First-principles data

In the lab, Mo3Ge (Pm-3n) shows a = 4.932 Å (β-W type) and a density of 9.97 g/cm³ (β-W type, X-ray density). According to r²SCAN, A15 Mo3Ge [Pm-3n] has a unit-cell edge length a of 4.941 Å, a ρ_calc of 9.928 g/cm3, an average nearest-neighbor distance of 2.543 Å and a Mo–neighbour distance averaged over the 14 closest atoms of 2.871 Å.
At the HSE06 level, a barium-on-strontium substitution in orthorhombic SrO2 (strontium peroxide) [Cmcm, no. 63] (Ba doping level: 6.25%) shows a unit-cell edge length a of 5.190 Å, a b lattice parameter of 8.270 Å, a lattice parameter c of 4.918 Å, an average distance from the dopant site to its 8 nearest neighbors of 2.639 Å and a lattice volume change on a per-atom basis of 1.314 %.
At the PBEsol level, LiLuS2 [I41/amd] shows a unit-cell edge length a of 5.279 Å, a lattice parameter c of 10.79 Å, a ρ_calc of 5.433 g/cm3, an average nearest-neighbor distance of 2.640 Å and a Lu–neighbour distance averaged over the 6 closest atoms of 2.641 Å.
At the r²SCAN level, tetragonal TaPd6Bi [P4/mmm, no. 123] shows a unit-cell edge length a of 4.002 Å and a lattice parameter c of 8.150 Å.
According to PBEsol, orthorhombic GdNi4Si [Cmmm, no. 65] has a unit-cell edge length a of 5.014 Å, a b lattice parameter of 8.103 Å, a lattice parameter c of 3.907 Å, a ρ_calc of 8.790 g/cm3, an average nearest-neighbor distance of 2.425 Å and a Si–neighbour distance averaged over the 8 closest atoms of 2.362 Å.
As measured, PtS2 (P-3m1) has a = 3.544, c = 5.029 Å (CdI2 type). At the r2SCAN+rVV10 level, 1T-platinum disulfide shows a unit-cell edge length a of 3.555 Å and a lattice parameter c of 5.121 Å.
According to r²SCAN, a bromine-on-tellurium substitution in cubic Ir2AuTe4 [Fd-3m, no. 227] (1 of 32 replaced) has a unit-cell edge length a of 11.25 Å, an average distance from the dopant site to its 4 nearest neighbors of 2.808 Å and a lattice volume change on a per-atom basis of 0.146 %.
At the r²SCAN level, Se substituting for S in Sc4SbS2 [P21/m] (1 in 8) shows a unit-cell edge length a of 3.825 Å, a b lattice parameter of 12.47 Å, a lattice parameter c of 6.361 Å, an average distance from the dopant site to its 6 nearest neighbors of 2.653 Å and a lattice volume change on a per-atom basis of 1.268 %.
When Cu4O3 (I41/amd) is measured, a = 5.837, c = 9.932 Å (diffraction). According to optB88-vdW, Cu4O3 [I41/amd] has a unit-cell edge length a of 5.886 Å and a lattice parameter c of 9.898 Å.
In experiments on KNbO3 (Pm-3m), a = 4.02 Å (perovskite, cubic perovskite cell). According to revTPSS, cubic potassium niobate has a unit-cell edge length a of 4.011 Å.
According to PBEsol, tetragonal Fe2Ni9Cu [P4/mmm, no. 123] has a unit-cell edge length a of 3.484 Å, a lattice parameter c of 10.46 Å, a ρ_calc of 9.203 g/cm3 and an average nearest-neighbor distance of 2.445 Å.
Measurements on C6H14F2N2O10Sn2 (P-1) find a = 6.045, b = 7.704, c = 8.025 Å (crystal structure determination, on the paper's own axes). At the r2SCAN+rVV10 level, triclinic C6H14F2N2O10Sn2 [P-1, no. 2] (pressure: 2 GPa) shows a unit-cell edge length a of 5.894 Å, a b lattice parameter of 7.260 Å, a lattice parameter c of 7.841 Å, a ρ_calc of 2.898 g/cm3, an average nearest-neighbor distance of 1.198 Å and a min. O–1NN distance of 0.966 Å.
As measured, ZrAu2 (I4/mmm) has a = 3.544, c = 8.732 Å (MoSi2 type). At the HSE06 level, tetragonal ZrAu2 [I4/mmm, no. 139] shows a unit-cell edge length a of 3.567 Å and a lattice parameter c of 8.800 Å.
At the r²SCAN level, hexagonal Ti2PdN [P63/mmc, no. 194] shows a unit-cell edge length a of 2.967 Å, a lattice parameter c of 13.29 Å, a ρ_calc of 7.085 g/cm3, an average nearest-neighbor distance of 2.245 Å and a shortest nearest-neighbor distance of 2.077 Å.
According to r2SCAN+D3(BJ), rhombohedral Ga2SeS [R3m, no. 160] (biaxially strained by +2% in the (0001) plane) has a unit-cell edge length a of 3.740 Å, a ρ_calc of 4.405 g/cm3, an average nearest-neighbor distance of 2.410 Å, a min. S–1NN distance of 2.378 Å and a first-shell S bond distance (max.) of 2.378 Å.
According to HSE06+D3, trigonal In3Se2S [P3m1, no. 156] (pressure: 3 GPa) has a unit-cell edge length a of 3.901 Å, a lattice parameter c of 23.95 Å, a ρ_calc of 5.623 g/cm3, an average nearest-neighbor distance of 2.569 Å, a min. In–1NN distance of 2.510 Å and a first-shell In bond distance (max.) of 2.749 Å.
According to r²SCAN, tetragonal ZrGaAl2 [I4/mmm, no. 139] has a unit-cell edge length a of 3.910 Å, a lattice parameter c of 9.119 Å, a ρ_calc of 5.119 g/cm3 and an average nearest-neighbor distance of 2.765 Å.
In the lab, MgAl2O4 (Fd-3m) shows a = 8.08 Å (spinel, 299 K, X-ray diffraction). At the optB88-vdW level, normal spinel magnesium aluminate shows a unit-cell edge length a of 8.139 Å.
At the r²SCAN level, trigonal Hf3TiBi2P2 [P3m1, no. 156] shows a unit-cell edge length a of 3.798 Å, a lattice parameter c of 13.22 Å, a ρ_calc of 10.69 g/cm3 and an average nearest-neighbor distance of 2.641 Å.
According to r²SCAN, a gallium-on-cadmium substitution in tetragonal MgCdZn2O4 [I-4, no. 82] (1 of 5 replaced) has a unit-cell edge length a of 4.655 Å, a lattice parameter c of 9.336 Å, an average distance from the dopant site to its 4 nearest neighbors of 1.883 Å and a lattice volume change on a per-atom basis of -1.137 %.
When SiO2 (P41212) is measured, a = 4.971, c = 6.928 Å (α-cristobalite, 296 K) and the density is 2.3 g/cm³ (cristobalite, listed as specific gravity). According to HSE06, low cristobalite (silica) has a unit-cell edge length a of 5.075 Å, a lattice parameter c of 7.096 Å, a ρ_calc of 2.184 g/cm3, an average nearest-neighbor distance of 1.608 Å and a Si–neighbour distance averaged over the 4 closest atoms of 1.609 Å.
At the r²SCAN level, MnRhBi3 [C2/m] shows a unit-cell edge length a of 8.964 Å, a b lattice parameter of 13.97 Å and a lattice parameter c of 4.126 Å.
According to r2SCAN+D3(BJ), trigonal Ga5Al3Se5S3 [P3m1, no. 156] (pressure: 4.5 GPa) has a unit-cell edge length a of 3.605 Å, a lattice parameter c of 30.14 Å, a ρ_calc of 4.507 g/cm3, an average nearest-neighbor distance of 2.366 Å, a min. Al–1NN distance of 2.301 Å and a first-shell Al bond distance (max.) of 2.528 Å.
Experiment gives Nb2O5 (phase not stated) a density of 4.47 g/cm³ (given as specific gravity). According to r²SCAN, monoclinic Nb2O5 (niobium(V) oxide) [C2/m, no. 12] has a unit-cell edge length a of 8.343 Å, a b lattice parameter of 6.781 Å, a ρ_calc of 3.629 g/cm3, an average nearest-neighbor distance of 1.852 Å and a β (conventional cell) of 128.4 degrees.